Simulation summary

- wollastonite-type calcium metagermanate: r2SCAN V/N 14.5 Å³ per atom; vs experiment: volume = 14.31 Å³/atom (diffraction)